Task: estimate the r²SCAN+rVV10 result for Ba2CaPd3Sb4 (space group P-4m2, #115).
Answer: N(E_F) including spin-orbit coupling 0.42 per eV per atom

Q: What does DFT (r2SCAN) give for ScMoO4F (space group C2/m, #12)?
A: The hole eff. mass (b direction) is 3.4 m_0, the valence-band hole effective mass at an angle of 4° to the reciprocal axis c* is 3.6 m_0 and the hole mass 4° off the a-axis is 16 m_0.

Q: What does r²SCAN+rVV10 give for CsInGeCl6 (space group P312, #149)?
A: The electron DOS mass m_de is 1.1 m_0, the effective density of states at the conduction band edge at 300 K is 3e+19 cm⁻³, the energy separation to the next conduction band is 0.99 eV, the valence-band hole effective mass is 31 m_0, the DOS effective mass m*_DOS (holes) is 26 m_0 and the N_v at 300 K is 3.4e+21 cm⁻³.

Q: What does DFT (r2SCAN) give for LaRhIrGe2 (space group I-4m2, #119)?
A: The unscreened plasma frequency is 4.03 eV, the root mean square (RMS) electron velocity on the Fermi surface is 5.89 ×10⁵ m/s, the product of resistivity and mean free path is 18.7 ×10⁻¹⁶ Ω m², the min. plasma freq. is 3.05 eV, the ħω_p (max) is 5.49 eV and the figure of merit ρλ along the optimal transport axis is 10.7 ×10⁻¹⁶ Ω m².

Task: estimate the DFT (r2SCAN) result for Y3Rh4In (space group R-3m, #166).
Answer: mean imaginary part of the interband dielectric function from 800 to 2500 nm 39

Task: estimate the revM06 result for C7H7NO2Se4 (space group P2_1/c, #14) (lattice parameters set to C7H7NO2S4 values).
Answer: calculated band gap E_g 3.67 eV

Task: estimate the r²SCAN+SOC result for Cd2As3I (space group C2/c) (remark: The undoped crystal's own electrons and holes change the coefficient by 10 μV/K or more up to 10¹⁸ per cm³ at 900 K, and the second set's often at heavier doping and lower temperature too. Those values hang on the gap, and on giving electrons and holes the same relaxation time. r2SCAN usually makes a gap too narrow. HSE06 gives these bands a gap of 1.44 eV).
Answer: intrinsic electron or hole concentration at 600 K 1.1e+15 cm⁻³ and intrinsic electron or hole concentration at 900 K 9.4e+16 cm⁻³

Task: estimate the ensemble Monte Carlo (on r²SCAN's valleys corrected by HSE06) result for Cd4Te3Se (space group Pmm2, #25).
Answer: mean electron velocity over the first 50 nm of travel (E = 100 kV/cm) 3.99 10⁷ cm/s and electron v_d (100 kV/cm) 0.51 10⁷ cm/s

Task: estimate the HSE06+SOC result for electrons as charge carriers in YCu2ScTe4 (space group P2/m, #10).
Answer: maximum power factor divided by relaxation time at 300 K with a Seebeck coefficient magnitude of at least 100 μV/K 2.5 ×10¹⁰ W/(m K² s)

Q: What does r²SCAN with HSE06 band edges give for Al incorporated on the Hf sublattice in BaHfF6 (barium hexafluorohafnate) (space group Cmme, #67) (remark: further charges may be stable)?
A: The number of unpaired electrons in the 0 charge state is 1 and the number of unpaired electrons in the -1 charge state is 0.00.

Task: estimate the DFT (r2SCAN) result for Sr2CaTi3O9 (space group P4/mmm).
Answer: valence-band hole effective mass within the ab plane 1.9 m_0 and m_h* along c 1.9 m_0

Q: What does r²SCAN+U+rVV10 shifted to the HSE06 gap give for KCu2TiCl8 (space group P-1)?
A: The long-wavelength index of refraction is 2.29, the electronic contribution to the dielectric constant is 5.23, the real part of the complex refractive index at 589 nm is 1.97, the long-wavelength refractive-index anisotropy is 0.563, the birefringence Δn at 589 nm is 0.473 and the absorption threshold for vertical transitions at α = 1 μm⁻¹ is 0.93 eV.

Task: estimate the DFT (PBEsol) result for Pt3PdSi2 (space group Cm, #8).
Answer: lowest optical-branch frequency at the BZ center (negative for an imaginary mode) 97.78 1/cm

Q: What does DFT (r2SCAN) give for Mn3RhIr12 (space group P4/mmm, #123) (remark: metallic, and in good metals electrons carry most of the heat)?
A: The bulk-to-shear modulus ratio is 1.66, the longitudinal wave velocity is 5.32 km s⁻¹, the transverse acoustic velocity is 3.08 km s⁻¹, the Debye velocity is 3.42 km s⁻¹, the θ_Debye is 422 K and the glass limit of κ_lat is 1.1 W/(m K).

Q: What does r²SCAN+rVV10 give for Bi3AsTe2 (space group C2/c, #15)?
A: The 6s-projected electron count per Bi site in the occupied bands is 1.9, the occupied Bi 6s band center relative to the Fermi level is -11.19 eV, the 6p-projected electron count per Bi site in the occupied bands is 2.8, the occupied Bi 6p band center relative to the Fermi level is -3.44 eV, the 4s-projected electron count per As site in the occupied bands is 1.8 and the occupied As 4s band center relative to the Fermi level is -10.75 eV.

Task: estimate the DFT (r2SCAN) result for thermessaite (K2Al(SO4)F3).
Answer: square root of the a-axis mean-square displacement of F at 298 K 0.116 Å, F rms displacement from equilibrium along b, ⟨u_b²⟩^(1/2), at 298 K 0.123 Å and r.m.s. amplitude of thermal vibration of F along the c-axis at T = 298 K 0.113 Å

Q: What does r²SCAN+rVV10 with HSE06 band edges give for SrAg5(10-10) deposited on ZnSnAs2(101) (remark: this method failed a lab check: a barrier's change between two metals on one substrate)?
A: The Schottky barrier Φ_n is 0.30 eV and the Schottky barrier Φ_p is 0.34 eV.

Q: What does DFT (r2SCAN) give for Ca2RhCu3 (space group R-3m, #166)?
A: The mean imaginary part of the interband dielectric function from 800 to 2500 nm is 38.

Q: What does DFT (r2SCAN) give for TiRhSi (space group Pnma, #62)?
A: The optical reflectivity R at 450 nm is 52 %, the optical reflectivity R at 550 nm is 54 %, the optical reflectivity R at 633 nm is 56 % and the optical reflectivity R at 650 nm is 56 %.

Q: What does DFT (r2SCAN) give for alpha-BaZn2P2?
A: The cell volume per atom is 21.2 Å³ per atom.
Experimentally, BaZn2P2 (I4/mmm) has a volume of 21.37 Å³/atom (diffraction).

Task: estimate the DD-RSH-CAM result for antisite Ta on the Ag sublattice in AgTaO3 (silver tantalate) (space group R-3c, #167) (remark: further charges may be stable).
Answer: (3+/4+) thermodynamic transition level above the valence band edge 4.23 eV, (3+/4+) thermodynamic transition level below the conduction band edge 0.02 eV, (2+/3+) thermodynamic transition level above the valence band edge 4.24 eV, (2+/3+) thermodynamic transition level below the conduction band edge 0.00 eV, (+/2+) thermodynamic transition level above the valence band edge 4.24 eV and (+/2+) thermodynamic transition level below the conduction band edge 0.00 eV

Q: What does DFT (r2SCAN) give for a (100)-oriented Tm3Os surface (space group Pnma, #62) (terminated by 2 Tm, with Os beneath)?
A: The work function Φ is 2.94 eV.

Task: estimate the DFT (r2SCAN) result for Sc2Rh4Cu2B (space group I4/mmm, #139).
Answer: unit cell dimension a 5.715 Å, lattice constant c 7.492 Å, crystal density 8.678 g/cc and average distance from each atom to its closest neighbor 2.196 Å

Q: What does HISS give for a (100)-oriented Pb3SnSe4 surface (space group I4/mmm, #139) (15.2 Å thick layer) (remark: doubtful: it includes the strain energy of another functional's geometry)?
A: The surface energy γ is 0.20 J/m².

Q: What does hybrid DFT (HSE06) give for N incorporated on the O sublattice in GeTa2O6 (space group Cc, #9) (Wyckoff position 4a (0.42, 0.42, 0.08)) (remark: further charges may be stable)?
A: The (2+/3+) thermodynamic transition level above the valence band edge is 0.55 eV, the (2+/3+) thermodynamic transition level below the conduction band edge is 2.75 eV, the (+/2+) thermodynamic transition level above the valence band edge is 0.63 eV, the (+/2+) thermodynamic transition level below the conduction band edge is 2.67 eV, the (-/+) thermodynamic transition level above the valence band edge is 0.97 eV and the (-/+) thermodynamic transition level below the conduction band edge is 2.32 eV.

Task: estimate the DFT (r2SCAN) result for GaAl4P5 (space group I-4m2, #119).
Answer: lowest optical-branch frequency at the BZ center (negative for an imaginary mode) 93.36 1/cm, average high-frequency dielectric constant 7.704, n_∞ (orientational average) 2.776 and signed birefringence (n_ε − n_ω) -0.006

Task: estimate the DFT (r2SCAN) result for Ca2NiIrZn (space group Imm2, #44).
Answer: ρλ figure of merit along the worst transport axis 25.2 ×10⁻¹⁶ Ω m²

Q: What does DFT (r2SCAN) give for PdGe4 (space group Ccce, #68) (spin-paired calculation)?
A: The crystal density is 7.38 g/cc, the cohesive energy per atom is 3.85 eV per atom and the density of states at the Fermi level is 0.282 per eV per atom.

Task: estimate the r²SCAN+U result for Sr4FePtO8 (space group Cmmm, #65).
Answer: bulk modulus 116 GPa

Q: What does hybrid DFT (HSE06) give for GaV3O9 (space group C2/c, #15)?
A: The electronic contribution to the dielectric constant is 3.59, the real part of the refractive index is 1.89, the linear birefringence is 0.034, the below-gap reflectance is 0.095 and the α_el is 21.5 Å³ per formula unit.

Q: What does DFT (r2SCAN) give for RbNbSBr4 (space group C2, #5)?
A: The non-SOC r2SCAN band gap is 1.89 eV.

Task: estimate the DFT (r2SCAN) result for TiWRu3CoNi2 (space group P-4m2, #115).
Answer: calculated band gap E_g 0.00 eV